Simulation summary

formula	symmetry	case	observed	method	remark	result
Cr5V	Cmmm, no. 65	-	-	optB88-vdW	-	mean density of states in a window of roughly ±0.4 eV centred on EF 0.664 states/eV per atom
Al2ReW8Si6(001)	I4mm, no. 107	-	-	RPBE	-	RPBE ΔE_ads(*H) -0.61 eV
BeZrTe	Cmmm	-	-	r2SCAN+rVV10	-	size of the Zr NMR quadrupolar coupling CQ 4.51 MHz; highest ν_NQR(Zr) 1.22 MHz; principal component of the electric field gradient at the tellurium site 9.49 ×10²¹ V/m²; quadrupole asymmetry parameter for tellurium 0.03
double perovskite GdBa2SbO6	-	-	-	OFR2	-	magnetization M 0.70 Bohr magnetons per atom
Al2Ga4N4SbP	Cm, no. 8	-	-	r2SCAN+SOC	-	cell volume per atom 14.6 Å³ per atom
Sr2Pd4CuSb3	P-4m2	neutral Sr vacancy, Sr-rich	-	DFT-r2SCAN	-	energy of formation with atoms fixed at their unrelaxed positions 3.91 eV; net magnetic moment change Δμ 0.0 μB
NbHfPb2O6	R3m, no. 160	-	-	SOGGA	-	ΔEf -2.29 eV per atom
Al0.25Hf0.125O0.625 glass	-	Sb_Hf, site-averaged	-	DFT-HSE06	this method missed its lab check; a learned potential made the glass	vertical CTL (+1 → 0) vs. VBM 4.98 eV; unrelaxed charge transition level, energy below E_CBM, +1 → 0 in the +1 geometry 0.75 eV; vertical CTL (0 → +1) vs. VBM 1.44 eV; unrelaxed charge transition level, energy below E_CBM, 0 → +1 in the 0 geometry 4.30 eV; vertical CTL (0 → -1) vs. VBM 4.11 eV; unrelaxed charge transition level, energy below E_CBM, 0 → -1 in the 0 geometry 1.62 eV
ordered Y4Ge2.5Sn0.5	I-4, no. 82	Sb_Ge (site 1 of 2), 1 of 10 replaced	-	MACE-MPA-0 (machine-learned potential)	-	energy of substitution -0.44 eV
WMn3O6	R-3, no. 148	-	volume = 11.96 Å³/atom (diffraction)	PET-OMat-S (machine-learned potential)	not the ground state	cell volume per atom 12.6 Å³ per atom
Mg(IO3)2 (magnesium iodate)	P2_1, no. 4	-	-	DFT-r2SCAN	signs depend on the cell's orientation	piezoelectric strain tensor component d14 2.8 pC/N; piezoelectric strain tensor component d16 38.6 pC/N; piezoelectric strain tensor component d21 -0.2 pC/N; piezoelectric strain tensor component d22 41.2 pC/N; piezoelectric strain tensor component d23 -3.6 pC/N; piezoelectric strain tensor component d25 2.0 pC/N
Cs2S3(010) (Cmc2_1)/CaSnO3(010) (Pnma) junction	-	-	-	r2SCAN+rVV10 with HSE06 band edges	-	valence band offset (film relative to the substrate) 1.47 eV; conduction band offset (film relative to the substrate) -0.319 eV